Calculated properties

According to PET-OMat-S (machine-learned potential), orthorhombic Ag$_{2}$CdSiTe$_{4}$ (Aem2) has a shear modulus (Hill average) of 11.74 GPa, a Young's modulus (Hill average) of 31.67 GPa, a highest zone-centre vibration of the computed cell of 332.4 cm⁻¹, an energy relative to the I-42m order of 58.00 meV/atom, a Poisson's ratio (Hill average) of 0.349 and a longitudinal speed of sound in a polycrystal of 3.036 km/s.

At the SevenNet-l3i5 (machine-learned potential) level, rhombohedral ScTi$_{2}$AlO$_{6}$ (R3) shows a shear modulus (Hill average) of 69.63 GPa, a Young's modulus (Hill average) of 186.9 GPa, an elastic constant C11 of 306.2 GPa, an elastic constant C12 of 166.5 GPa, an elastic constant C13 of 139.0 GPa and an elastic constant C33 of 280.3 GPa.

At the DFT-PBEsol level, Na2CdPbS2Se2 (Fmm2) shows a shear modulus (Hill average) of 5.77 GPa, a Young's modulus (Hill average) of 16.30 GPa, a Poisson's ratio (Hill average) of 0.412, a longitudinal speed of sound in a polycrystal of 3.040 km/s and a transverse speed of sound in a polycrystal of 1.173 km/s.

At the PET-OMat-S (machine-learned potential) level, orthorhombic Mg$_{3}$Y$_{6}$AlIn$_{2}$ (Immm) shows a shear modulus (Hill average) of 29.50 GPa, a Young's modulus (Hill average) of 74.34 GPa, a highest zone-centre vibration of the computed cell of 232.2 cm⁻¹, an energy of mixing from MgY2Al and MgY2In in the Fm-3m structure of -0.587 meV/atom, a Poisson's ratio (Hill average) of 0.260 and a longitudinal speed of sound in a polycrystal of 4.454 km/s.

According to DFT-PBEsol, orthorhombic Ca$_{2}$SiTeSe$_{3}$ (Amm2) has a shear modulus (Hill average) of 23.52 GPa, a Young's modulus (Hill average) of 58.87 GPa, a Poisson's ratio (Hill average) of 0.251, a longitudinal speed of sound in a polycrystal of 4.171 km/s, a transverse speed of sound in a polycrystal of 2.404 km/s and an elastic Debye temperature of 263.1 K.

At the SevenNet-l3i5 (machine-learned potential) level, monoclinic Cu$_{4}$Mg$_{2}$SiGeS$_{8}$ (Pm) shows a shear modulus (Hill average) of 24.18 GPa, a Young's modulus (Hill average) of 65.00 GPa, a Poisson's ratio (Hill average) of 0.344, a longitudinal speed of sound in a polycrystal of 5.359 km/s, a transverse speed of sound in a polycrystal of 2.614 km/s and an elastic Debye temperature of 325.6 K.

At the GFN1-xTB (tight binding) level, rhombohedral B$_{5}$P$_{2}$As$_{2}$Sb (R3m) shows a shear modulus (Hill average) of 117.9 GPa, a Young's modulus (Hill average) of 280.5 GPa, an elastic constant C11 of 322.9 GPa, an elastic constant C12 of 69.56 GPa, an elastic constant C13 of 57.00 GPa and an elastic constant C33 of 343.2 GPa.

According to SevenNet-0 (machine-learned potential), Y4Pt4Ga (C2/m) has a shear modulus (Hill average) of 20.85 GPa, a Young's modulus (Hill average) of 58.65 GPa, a Poisson's ratio (Hill average) of 0.406, a longitudinal speed of sound in a polycrystal of 3.597 km/s, a transverse speed of sound in a polycrystal of 1.430 km/s and an elastic Debye temperature of 172.6 K.

At the PET-MAD-S 1.6 (machine-learned potential) level, Sc3InCr2O12 (Amm2) shows a shear modulus (Hill average) of 54.83 GPa, a Young's modulus (Hill average) of 146.9 GPa, a highest zone-centre vibration of the computed cell of 972.1 cm⁻¹, an energy of mixing from In2CrO6 and Sc2CrO6 in the I-42m structure of 7.063 meV/atom, a Poisson's ratio (Hill average) of 0.340 and a longitudinal speed of sound in a polycrystal of 7.260 km/s.

According to EAM (force field), trigonal CoPt$_{2}$Ni$_{3}$ (P-3m1) has a shear modulus (Hill average) of 60.50 GPa, a Young's modulus (Hill average) of 163.9 GPa, an elastic constant C11 of 282.5 GPa, an elastic constant C12 of 150.3 GPa, an elastic constant C13 of 131.2 GPa and an elastic constant C33 of 303.4 GPa.

According to DFT-HSE06, rhombohedral Ti$_{2}$NiAl$_{3}$ (R-3m) has a shear modulus (Hill average) of 102.8 GPa, a Young's modulus (Hill average) of 247.3 GPa, an elastic constant C11 of 270.8 GPa, an elastic constant C12 of 52.62 GPa, an elastic constant C13 of 78.25 GPa and an elastic constant C33 of 293.8 GPa.

At the PET-OMat-S (machine-learned potential) level, rhombohedral Ti$_{2}$Pt$_{3}$Rh$_{3}$ (R-3m) shows a shear modulus (Hill average) of 137.5 GPa, a Young's modulus (Hill average) of 345.5 GPa, an elastic constant C11 of 435.5 GPa, an elastic constant C12 of 149.2 GPa, an elastic constant C13 of 123.5 GPa and an elastic constant C33 of 462.2 GPa.

According to MACE-MPA-0 (machine-learned potential), tetragonal SrInAlSe$_{4}$ (P4/nbm) has a shear modulus (Hill average) of 15.67 GPa, a Young's modulus (Hill average) of 39.62 GPa, an elastic constant C11 of 41.96 GPa, an elastic constant C12 of 21.39 GPa, an elastic constant C13 of 12.92 GPa and an elastic constant C33 of 77.86 GPa.

According to SevenNet-0 (machine-learned potential), tetragonal zirconium orthosilicate (ZrSiO$_{4}$) (I4$_{1}$/amd) has a shear modulus (Hill average) of 90.50 GPa, a Young's modulus (Hill average) of 236.3 GPa, an elastic constant C11 of 368.3 GPa, an elastic constant C12 of 65.08 GPa, an elastic constant C13 of 136.4 GPa and an elastic constant C33 of 434.9 GPa. As measured, ZrSiO4 (I41/amd) has a shear modulus of 109 GPa (zircon, single crystal, 298 K, isotropic average, nonmetamict), a Young's modulus of 207 GPa (zircon, ceramic, sintered, 5-15% porosity), a C11 of 423.7 GPa (zircon, single crystal, nonmetamict), a C12 of 75.3 GPa (zircon, 293 K, resonant ultrasound spectroscopy), a C13 of 154 GPa (zircon) and a C33 of 490.8 GPa (single crystal, 295 K, adiabatic).

According to PET-OMat-S (machine-learned potential), cubic Y$_{6}$SnGeC$_{2}$ (Fm-3m) has a shear modulus (Hill average) of 62.82 GPa, a Young's modulus (Hill average) of 149.8 GPa, a highest zone-centre vibration of the computed cell of 479.9 cm⁻¹, an energy of mixing from Y3SnC and Y3GeC in the Pm-3m structure of 2.978 meV/atom, a Poisson's ratio (Hill average) of 0.192 and a longitudinal speed of sound in a polycrystal of 5.506 km/s.

According to PET-MAD-S 1.6 (machine-learned potential), tetragonal Pb$_{2}$Cd$_{2}$SeTe$_{3}$ (I4/mmm) has a shear modulus (Hill average) of 23.25 GPa, a Young's modulus (Hill average) of 59.30 GPa, an elastic constant C11 of 102.7 GPa, an elastic constant C12 of 20.52 GPa, an elastic constant C13 of 16.93 GPa and an elastic constant C33 of 83.55 GPa.

According to PET-MAD-S 1.6 (machine-learned potential), tetragonal CuAuZnPbSe$_{4}$ (I-4) has a shear modulus (Hill average) of 14.94 GPa, a Young's modulus (Hill average) of 40.93 GPa, an elastic constant C11 of 62.53 GPa, an elastic constant C12 of 48.65 GPa, an elastic constant C13 of 46.13 GPa and an elastic constant C33 of 62.86 GPa.

According to EAM (force field), cubic TaMo$_{7}$ (Im-3m) has a shear modulus (Hill average) of 116.3 GPa, a Young's modulus (Hill average) of 303.2 GPa, an elastic constant C11 of 424.5 GPa, an elastic constant C12 of 174.0 GPa, an elastic constant C44 of 110.6 GPa and a Poisson's ratio (Hill average) of 0.304.

At the SevenNet-l3i5 (machine-learned potential) level, monoclinic Sr2SnRuO6 (C2/m) shows a shear modulus (Hill average) of 47.38 GPa, a Young's modulus (Hill average) of 129.1 GPa, a highest zone-centre vibration of the computed cell of 692.4 cm⁻¹, an energy of mixing from SrSnO3 and SrRuO3 in the Imma structure of 32.19 meV/atom, a Poisson's ratio (Hill average) of 0.362 and a longitudinal speed of sound in a polycrystal of 5.976 km/s.

At the SevenNet-l3i5 (machine-learned potential) level, trigonal BaAl$_{2}$Hf$_{2}$O$_{8}$ (P-3) (lattice fixed to that of BaAl$_{2}$Ti$_{2}$O$_{8}$) shows a shear modulus (Hill average) of 21.27 GPa, a Young's modulus (Hill average) of 59.30 GPa, an elastic constant C11 of 129.4 GPa, an elastic constant C12 of 82.38 GPa, an elastic constant C13 of 74.70 GPa and an elastic constant C33 of 118.6 GPa.

According to DFT-r2SCAN, trigonal ordered Cd$_{0.5}$Hg$_{0.5}$Te (P3m1) (superlattice period 2 + 2) has a shear modulus (Hill average) of 13.49 GPa, a Young's modulus (Hill average) of 36.40 GPa, a Poisson's ratio (Hill average) of 0.349, a longitudinal speed of sound in a polycrystal of 2.956 km/s, a transverse speed of sound in a polycrystal of 1.424 km/s and an elastic Debye temperature of 145.1 K.

According to SevenNet-l3i5 (machine-learned potential), tetragonal CrPt$_{2}$Cu (P4/mmm) has a shear modulus (Hill average) of 69.64 GPa, a Young's modulus (Hill average) of 185.0 GPa, a highest zone-centre vibration of the computed cell of 283.5 cm⁻¹, a Poisson's ratio (Hill average) of 0.329, a longitudinal speed of sound in a polycrystal of 4.210 km/s and a transverse speed of sound in a polycrystal of 2.127 km/s.

According to MACE-MPA-0 (machine-learned potential), monoclinic BaN$_{3}$Br (P2$_{1}$/m) has a shear modulus (Hill average) of 19.91 GPa, a Young's modulus (Hill average) of 51.07 GPa, a highest zone-centre vibration of the computed cell of 2198 cm⁻¹, a Poisson's ratio (Hill average) of 0.283, a longitudinal speed of sound in a polycrystal of 4.055 km/s and a transverse speed of sound in a polycrystal of 2.232 km/s.

According to MACE-MPA-0 (machine-learned potential), orthorhombic MnPd$_{3}$Ni$_{4}$ (Immm) has a shear modulus (Hill average) of 71.15 GPa, a Young's modulus (Hill average) of 186.8 GPa, a Poisson's ratio (Hill average) of 0.312, a longitudinal speed of sound in a polycrystal of 5.197 km/s, a transverse speed of sound in a polycrystal of 2.714 km/s and an elastic Debye temperature of 383.6 K.